We ran r²SCAN+rVV10 on Ge₂TeSe (space group R3m) (temperature: 300) and found that its max. principal κ_L (300 K, BTE, r2SCAN) is 2.88 W/mK, its average LTC at room temperature excluding isotope scattering, from r2SCAN Boltzmann transport calculations is 2.42 W/mK, its r2SCAN BTE 4ph share of heat-carrying phonon scattering at room temperature is 10.8 %, its mean free path above which phonons carry half of the heat at room temperature (Boltzmann transport, r²SCAN) is 9.6 nm, its lattice thermal conductivity κ_a at room temperature from r2SCAN BTE calculations is 2.88 W/mK and its κ_L along b at room temperature (r2SCAN, phonon BTE) is 2.88 W/mK. As measured, Ge2TeSe (alloy, R3m) has a thermal conductivity of 1 W/(m K) (300 K, less the electrons' part). We ran DFT (r2SCAN) on strontium yttrium oxide (space group Cmcm) and found that its max. principal κ_L (300 K, BTE, r2SCAN) is 11.31 W/mK.